First-principles data

Crystal	Space group	Case	Method	Remark	Result	experiment
C19H13NO	P-1	-	r²SCAN+rVV10 shifted to the HSE06 gap	-	long-wavelength limit of the optical refractive index n∞ 1.93; ε∞ 3.72; n(589 nm) 2.03; optical birefringence (λ → ∞) 0.412; birefringence at a wavelength of 589 nm 0.518; Abbe number 10	-
Rb3Au4	Cmcm, #63	-	r2SCAN	-	middle principal plasma frequency normalised by the highest 0.62; fraction of incident solar radiation absorbed by a flat surface 58 %; plasmonic FOM (−Re ε/Im ε) at 1064 nm 0.32; spectral reflectance at 1064 nm 43 %; polarization-dependent reflectance difference (1064 nm) 46 points	-
MgZn2SeTe2	Imm2, #44	-	PBEsol	without LO-TO splitting	highest-frequency Γ mode without LO–TO splitting 271 cm^-1	-
CsMgSbBr6	P312, #149	-	PBEsol	-	theoretical band gap 3.0 eV	-
K2AgAs3Se6	P21/c, #14	Se vacancy defect, Wyck. 4e, frac. coords [0.09, 0.22, 0.06]	r²SCAN+rVV10 with HSE06 band edges	further charges may be stable	ZPL (e⁻ capture at q = +1) 1.45 eV; Franck-Condon shift dFC for capture of an electron by a center of charge +1 0.51 eV; average phonon energy for electron capture in charge state +1 12 meV; lower bound on the Huang–Rhys factor S for electron capture in charge state +1 41.8; classical barrier for electron capture by multiphonon emission at a center of charge +1 0.44 eV; photoluminescence peak energy for radiative recombination of a conduction-band electron with the defect in charge state +1 0.94 eV	-
Tl2AlF5	Cmcm, #63	(100) facet, top layer a half layer of Tl, then F, from the bulk band edges	r2SCAN	-	surface EA 2.0 eV	-
Mo2Si2O7	Fdd2	-	r²SCAN+DMFT at 600 K	-	magnetic-ion character at the poorer band edge in DMFT, set to 0 if gapless or if a wide band determines the gap 84 %	-
SrLaBi2S6	P21/c	-	r²SCAN+rVV10 shifted to the HSE06 gap	-	nb(589 nm) 3.16; index of refraction at 589 nm for light polarized 24° from the c-axis 3.42; index of refraction at 589 nm along a principal axis tilted 27° from a 3.75	-
La3Pd2ZnIn3	P-62m, #189	-	r2SCAN	-	reflectance at 450 nm 49 %; reflectance at 550 nm 57 %; reflectance at 633 nm 58 %; reflectance at 650 nm 59 %	-
Fe5Ge3	C2/c, #15	-	r2SCAN	-	iron 3d density of states at the Fermi energy per eV per iron atom 0.59; germanium 4s density of states at the Fermi energy per eV per germanium atom 0.052; germanium 4p density of states at the Fermi energy per eV per germanium atom 0.22	-
pre-perovskite PbTiO3	I4/m	-	r²SCANh	-	volume per atom 15 Å³ per atom	volume 14.65 Å³/atom (293 K, diffraction)
Cd2GeP4	Pnma	self-trapped hole	r2SCAN	no self-trapped carrier was found	self-trapping energy 0.00 eV	-
Sc3GaC	P63/mmc	-	PBEsol	-	minimum optical phonon frequency ω_min at the Γ point (imaginary modes negative) 82.05 cm^-1	-
CaPt2GaGe	I4mm	-	PBEsol	-	minimum optical phonon frequency ω_min at the Γ point (imaginary modes negative) 81.63 cm^-1	-
CoTc2O8	P-3m1, #164	-	r²SCAN+U+rVV10	-	basal-plane hole effective mass 3.9 mₑ; m*h,∥c 7.6 mₑ	-
Ni2CuSn	Pmmn, #59	-	r2SCAN	-	ratio of absorption cross-section to particle volume for a small sphere suspended in water at wavelengths of 400 to 700 nm 22 μm²/μm³; ratio of absorption cross-section to particle volume for a small sphere suspended in water at wavelengths of 700 to 1350 nm 7.2 μm²/μm³	-
PdRuMoO6	P-1, #2	-	r2SCAN	-	formation enthalpy -1.4 eV atom⁻¹	-
NaIn2GaI4	P2/m	-0.75% uniaxial strain along [001]	r2SCAN	-	elastic strain energy 0.094 meV/atom; uniaxial stress (+ tensile, − compressive) -0.104 GPa	-
TlHgSbTe3	Cmc21, #36	-	r²SCAN+rVV10	-	nearest-neighbour Hg–Te distance 2.79 Å; nearest-neighbour Sb–Te distance 2.93 Å; nearest-neighbour Tl–Te distance 3.47 Å	-
Ru2MnSi	P4/mmm, #123	-	r2SCAN	-	free-carrier plasma energy without interband screening 3.57 eV; lowest bare plasma energy over all polarisations 3.50 eV; energy of the lowest-lying plasmon 20.85 eV; solar absorptivity of the opaque material 47 %; visible light transmittance of a 10 nm film 20 %; energy width ΔE of the hyperbolic window 0.00 eV	-
TiAsSe4	C2/m, #12	-	r²SCAN+rVV10	-	shear modulus G 18.2 GPa; tensile modulus 46.2 GPa; Poisson's ratio ν 0.27; calculated density 5.30 g/cm³; K 24.2 GPa; universal anisotropy 4.2	-
LiBa3Ir2O9	P63/mmc, #194	-	PBEsol	-	calculated density 7.85 g/cm³; energy above the convex hull of competing phases -16 meV/atom; N(EF) 0.53 per eV per atom	-
CoNi2Sn4	C2/m, #12	-	PBEsol	-	calculated density 8.90 g/cm³; energy above the convex hull of competing phases 13 meV/atom; N(EF) 0.54 per eV per atom	-
Li3Sn4Se8	C2/m	-	r²SCAN+rVV10	-	shear modulus G 28 GPa; tensile modulus 70 GPa	-